- Pt$_2$BeGa$_2$Si in R3m, rhombohedral: r2SCAN ΔH$_f$ -0.55 eV/atom
- FeCoRuGe in F$\bar{4}$3m, cubic: PBE atomic volume 12.7 Å³ per atom
- YScN$_2$ in P3m1, trigonal, constrained to the YAlN$_2$ lattice: rSCAN computed E$_g$ 3.09 eV
- Al$_2$Se$_2$Te in R$\bar{3}$m, rhombohedral: r2SCAN+D3(BJ) ΔH$_f$ -0.73 eV/atom
- BiPTa$_2$O$_4$Se$_4$ in Cm, monoclinic: PBEsol (remark: doubtful) m$_h$* (harmonic average over directions) 0.432 m0
- BiTaO4 in I41/a: r2SCAN atomic volume 13.4 Å³ per atom; vs experiment: BiTaO4 (Pnna): volume = 13.72 Å³/atom (diffraction)
- In2AlP2As in P3m1: PBE+D4 computed minimum direct band gap 0.590 eV
- KH$_2$Cl$_3$ in Imm2, orthorhombic: r2SCAN+rVV10 computed E$_g$ 6.35 eV
- Ce$_2$CoIn$_8$ in P4/mmm, tetragonal: PBE mass per unit volume 7.80 g/cm³, formation energy with respect to competing phases 0 meV atom⁻¹, atomisation energy per atom 3.25 eV/atom, density of states at the Fermi level 1.22 per eV per atom
- molybdenum oxytetrafluoride in I4, tetragonal: r2SCAN+D4, at 0 K, by one route spontaneous electric polarisation (P$_s$) 68.1 μC cm⁻²
- YGaN$_2$ in P$\bar{4}$m2, tetragonal: PBEsol ΔH$_f$ -0.90 eV/atom
- GaAlP$_2$ in P$\bar{4}$m2, tetragonal: PBE m$_h$* (harmonic average over directions) 0.286 m0